[r2SCAN] Al2 Ta3 in No. 213: states at the Fermi level per eV per atom of its element (Ta 5d) = 0.74, states at the Fermi level per eV per atom of its element (Al 3p) = 0.19
[HSE06] AsS2 in P21: calculated least direct gap = 2.06 eV, calculated band gap with spin-orbit coupling = 2.06 eV
[r2SCAN] Ga4AlN2As3 in R3m, +0.5% biaxial strain in the (0001) plane: lowest optical phonon at the zone centre (negative if imaginary) = 49.86 cm⁻¹
[r2SCAN] Au2 Ga2 La1 in No. 129: bulk modulus = 102 GPa
[PET-OMat-S (machine-learned potential)] Fe4 Nb3 Sb4 V1 in No. 215: mean lattice thermal conductivity at 300 K = 18.29 W/(m K), mean lattice thermal conductivity at 300 K with a single isotope of each element = 18.42 W/(m K)
[PET-OMat-S (machine-learned potential)] Sr2AgAuO4 in C2/m, -0.5% biaxial strain in the (100) plane (remark: without LO-TO splitting): top optical phonon = 538 cm⁻¹
[r²SCAN+U] Am1 Eu2 Mo1 O6 in No. 2 (remark: Two compounds that might be among its lowest competing phases, Am5Mo3O16 (structure by analogy, space group Pn-3n, with 96 atoms in its primitive cell) and Eu4Mo4O11 (from the Materials Project, space group Pbam, with 76 atoms in its primitive cell), went uncalculated, so the energy above the hull may be too low): energy above hull = 76 meV/atom
[r2SCAN] Ir1 Mo2 Nb3 in No. 65: interband ε2 (0.5 eV) = 70, interband ε2 (0.75 eV) = 53, interband ε2 (1 eV) = 58, interband ε2 (1.25 eV) = 55, interband ε2 (1.5 eV) = 55, interband ε2 (2 eV) = 38
[r2SCAN] LuAuAl in P-62m: elastic constant (C11) = 165 GPa, elastic constant (C12) = 70.3 GPa, elastic constant (C13) = 95.9 GPa, elastic constant (C33) = 142 GPa, elastic constant (C44) = 74.5 GPa
[r2SCAN] F5 O1 S1 Sm3 in No. 6: nearest neighbours (Sm–O) = 2.29 Å, nearest neighbours (Sm–F) = 2.32 Å, nearest neighbours (Sm–S) = 2.91 Å
[r²SCAN+rVV10 shifted to the HSE06 gap] Sb1 Se4 V1 in No. 12: refractive index at long wavelengths = 4.34, electronic permittivity = 18.9, refractive index at 589 nm = 2.47, birefringence at long wavelengths = 1.401, birefringence at 589 nm = 1.027, onset of direct absorption at 1 per μm = 0.65 eV
[r2SCAN] Au2Zr5N4 in P63/mmc: net moment = 0.00 μB per atom
[r²SCAN+rVV10] ScPt(110)/Na2O(111) interface: shortest distance across = 1.90 Å, interface dipole = 2.75 eV
[r²SCAN+rVV10 shifted to the HSE06 gap] In2 S2 Se1 in No. 164: calculated onset above band gap = 0.44 eV, onset of direct absorption at 10 per μm = 2.85 eV, direct absorption at 589 nm = 5.5 per μm, efficiency of an ideal solar cell 0.5 μm thick by direct absorption = 20.0 %
[r²SCAN+rVV10] C4H5O3F3 in P-1: gap slope with pressure = -70.5 meV/GPa, calculated gap slope with log volume = 0.93 eV, calculated least direct gap slope with log volume = 0.83 eV, hydrostatic bulk modulus = 13.1 GPa
[HSE06] CrRh2 in P63/mmc: volume = 12.8 Å³ per atom
[HSE06] RbSr2Nb3O10 in P4/mmm: electronic permittivity = 3.93, refractive index = 1.98, birefringence = 0.124, reflectance below the gap = 0.109, electronic polarisability = 27.8 Å³ per formula unit
[r²SCAN+SOC] Cd1 Hg1 Te2 in No. 8, conduction-band electrons (remark: The undoped crystal's own electrons and holes change the coefficient by 10 μV/K or more up to 10¹⁸ per cm³ at 600 K and up to 10¹⁸ at 900 K, and the second set's often at heavier doping and lower temperature too. Those values hang on the gap, and on giving electrons and holes the same relaxation time. r2SCAN usually makes a gap too narrow. HSE06 gives these bands a gap of 0.45 eV): highest power factor over relaxation time (with a coefficient of at least 100 microvolt per K, 600 K) = 1.7 ×10¹⁰ W/(m K² s), highest power factor over relaxation time (with a coefficient of at least 100 microvolt per K, 900 K) = 3.5 ×10¹⁰ W/(m K² s)
[r2SCAN] Ni6 Si1 Sn2 in No. 189: volume = 13.2 Å³ per atom
[r²SCAN+rVV10] Ba4 I6 O1 in No. 186 (remark: without LO-TO splitting): top optical phonon = 294 cm⁻¹
[r2SCAN] Mg1 S2 Zn1 in No. 31, at 600 K: lattice thermal conductivity = 6.7 W/(m K), isotopically pure lattice thermal conductivity = 6.8 W/(m K), lattice thermal conductivity in 100 nm grains = 4.1 W/(m K), lattice thermal diffusivity = 3.5 mm²/s, isochoric heat capacity = 1.90 MJ/(m³ K), heat capacity weighted anharmonic linewidth percent of frequency = 2.8
[r²SCAN+rVV10 with HSE06 band edges] Fe(110)/Ca-terminated CaZrO3(010) interface: electron barrier = 1.73 eV
[r2SCAN] Cs2 Ge2 S2 Se2 Sr1 in No. 12 (remark: doubtful): mean electronic relative permittivity = 5.650, long-wavelength refractive index (mean over directions) = 2.377
[PET-MAD-S 1.6 (machine-learned potential)] Ca1 H1 In1 Sn1 in No. 156: shear modulus (Hill average) = 17.98 GPa, Young's modulus (Hill average) = 46.75 GPa, elastic constant C11 = 80.62 GPa, elastic constant C12 = 40.42 GPa, elastic constant C13 = 26.74 GPa, elastic constant C33 = 37.55 GPa